HSE06 hybrid DFT predicts that Sn₅GeSi₂C₂ in Cm has a volume per atom of 22.2 Å3/atom.

r2SCAN meta-GGA gives Fe₂TbSi₂ in I4/mmm an interband contribution to ε2 at 3 eV of 12 and an interband contribution to ε2 at 5 eV of 7.6.

r²SCAN+rVV10 gives SiTe in Cmc2₁ a root-mean-square displacement of Si along one axis at 298 K of 0.110 Å and a root-mean-square displacement of Te along one axis at 298 K of 0.122 Å.

rev-vdW-DF2 gives MnS₂ in P3̄m1 (+2.4% biaxial strain in the (0001) plane) an out-of-plane strain ε⊥ for the (0001) orientation of -1.978 %.

r²SCAN + SOC gives LuTlTe₂ in R3̄m (remark: The undoped crystal's own electrons and holes change the coefficient by 10 μV/K or more up to 10¹⁸ per cm³ at 900 K, and the second set's often at heavier doping and lower temperature too. Those values hang on the gap, and on giving electrons and holes the same relaxation time. r2SCAN usually makes a gap too narrow. HSE06 gives these bands a gap of 0.79 eV) a Seebeck coefficient S of the undoped material at 600 K of 156 uV/K and a Seebeck coefficient S of the undoped material at 900 K of 99 uV/K.

r²SCAN+rVV10 predicts that CdGdCsTe₃ in Cmcm has an electron band mass of 42.00 m₀.

r²SCAN+U predicts that Sr4CrRuO8 in Cmmm has a c-axis electron effective mass of 1.8 m₀, an electron mass parallel to the a-axis of 1.9 m₀ and an electron effective mass me* along the b direction of 10 m₀.

r2SCAN meta-GGA predicts that Ag₃CuY₂ in P4mm has a 11 component of the elastic stiffness tensor in Voigt notation of 103 GPa, a 12 component of the elastic stiffness tensor in Voigt notation of 66.1 GPa, a 13 component of the elastic stiffness tensor in Voigt notation of 70.0 GPa, a 33 component of the elastic stiffness tensor in Voigt notation of 134 GPa, a 44 component of the elastic stiffness tensor in Voigt notation of 19.5 GPa and a 66 component of the elastic stiffness tensor in Voigt notation of 64.3 GPa.

r²SCAN+rVV10 gives OsAuBr₆ in C2/m a calculated smallest direct gap of 0.51 eV and a calculated energy gap including spin-orbit interaction of 0.43 eV.

PBEsol+DMFT gives TiNbTe in P4/nmm a highest long-lived on-site d-electron moment in the paramagnetic (PM) phase of 0.150 Bohr magnetons, a largest instantaneous d-electron local moment of 1.749 Bohr magnetons and a quasiparticle mass renormalisation of 1.158.

r²SCAN + SOC predicts that Ni₂Fe in I4₁/amd has an anisotropy constant K of -0.28 MJ/m³, an anisotropy energy E_ani of -0.019 meV per magnetic atom and a spin-only saturation magnetization μ₀M_s of 1.58 T. In experiments on Ni2Fe (alloy, Fm-3m), the saturation moment per atom is 1.444 μB (2 K, SQUID).

r2SCAN meta-GGA predicts that Ti2RhAu in P4/mmm has an interband contribution to ε2 at 0.5 eV of 103, an interband contribution to ε2 at 0.75 eV of 65, an interband contribution to ε2 at 1 eV of 45, an interband contribution to ε2 at 1.25 eV of 32, an interband contribution to ε2 at 1.5 eV of 27 and an interband contribution to ε2 at 2 eV of 15.

r²SCAN with HSE06's shift predicts that a-Hf₀.₆Zr₀.₃₃Sr₀.₀₇O₁.₉₃ (remark: a learned potential made the glass) has a calculated Tauc band gap of 5.24 eV and a refractive index n at λ = 633 nm of 2.099.

r2SCAN meta-GGA gives MoZnCa₂O₆ in R3 an E_hull of 56 meV/atom, a crystal binding energy relative to isolated atoms of 5.40 eV per atom and a theoretical density of 4.74 g/cm³.

r2SCAN meta-GGA gives Mg13Mn in C2/m a 11 component of the elastic stiffness tensor in Voigt notation of 66.0 GPa, a 12 component of the elastic stiffness tensor in Voigt notation of 29.1 GPa, a 13 component of the elastic stiffness tensor in Voigt notation of 28.6 GPa, a 22 component of the elastic stiffness tensor in Voigt notation of 58.0 GPa, a 23 component of the elastic stiffness tensor in Voigt notation of 27.0 GPa and a 33 component of the elastic stiffness tensor in Voigt notation of 63.6 GPa.

r2SCAN meta-GGA predicts that Ti5Sb3P in P63/mcm has a density of states at the Fermi energy including spin-orbit interaction of 0.70 per eV per atom.

r²SCAN+rVV10 gives the NbRh₃(100) [Pm3̄m]/Cu₂ZnSnSe₄(100) [I4̄] interface a shortest distance across the interface of 2.45 Å and a dipole-induced potential shift at the interface of -0.75 eV.

r2SCAN meta-GGA predicts that Pd2AuBi in Fm-3m has a perceptual lightness L* of 79, a CIELAB a* of 0.00, a CIELAB b* of 3 and a C*ab of 3.

r2SCAN meta-GGA gives the (001) face of Cr₂Ag₂GeS₆ in C2/m (terminated by half a layer of Ag over 3 S, from the bulk band edges) an E_vac − E_VBM of 4.32 eV.

r2SCAN meta-GGA predicts that Ti2PbC in P63/mmc has an E_form of -0.68 eV per atom.

r2SCAN meta-GGA gives Ti₂ZrGeSi₅ in Cmcm a theoretical density of 4.83 g/cm³, an energy relative to competing phases of 28 meV/atom, a crystal binding energy relative to isolated atoms of 5.25 eV per atom and a density of states at the Fermi level of 0.25 per eV per atom.

r²SCAN shifted to the HSE06 gap gives ZrCrAgS₄ in P2/m a calculated onset energy in excess of the band gap Eg of 0.08 eV, a threshold energy for direct absorption of 10 per micrometer of 2.19 eV, a direct optical absorption coefficient α at λ = 589 nm of 6.9 per μm and a theoretical maximum power conversion efficiency of a 0.5 μm thick solar cell from direct absorption of 28.6 %.

r²SCAN + SOC gives electrons in the conduction band of Zn₄CdS₅ in P3m1 a Seebeck coefficient at 900 K and a carrier concentration of 1e+18 cm⁻³ of -432 uV/K, a Seebeck coefficient at 900 K and a carrier concentration of 1e+19 cm⁻³ of -237 uV/K and a Seebeck coefficient at 900 K and a carrier concentration of 1e+20 cm⁻³ of -72 uV/K.

r²SCAN+U gives Na3FeTe2O9 in C2/m an E_hull of 99 meV/atom, a theoretical density of 5.02 g/cm³ and a SOC-corrected formation energy of -1.494 eV per atom.